Computed values

[DFT-r2SCAN] orthorhombic La₂YbH₈ (Immm): enthalpy of formation = -0.69 eV atom⁻¹
[DFT-r2SCAN] LaPtSb (P63/mmc): enthalpy of formation = -1.34 eV atom⁻¹
[DFT-HSE06] monoclinic CaNbVO₆ (Cm): enthalpy of formation = -2.85 eV atom⁻¹
[DFT-r2SCAN] ZrNbO4 (P-1): enthalpy of formation = -3.21 eV atom⁻¹
[DFT-r2SCAN] monoclinic FeGa₃ (P2/c): enthalpy of formation = 0.05 eV atom⁻¹ [measured: FeGa3 (P42/mnm): formation enthalpy -99.2 kJ/mol (powder, 298 K, direct synthesis calorimetry)]
[DFT-r2SCAN] AgAu5 (Cmmm): enthalpy of formation = -0.04 eV atom⁻¹
[DFT-r2SCAN] Ba2PbThO6 (P21/c): enthalpy of formation = -2.79 eV atom⁻¹
[vdW-DF2] cubic perovskite TlMnCl₃ (Pm3̄m): enthalpy of formation = -1.38 eV atom⁻¹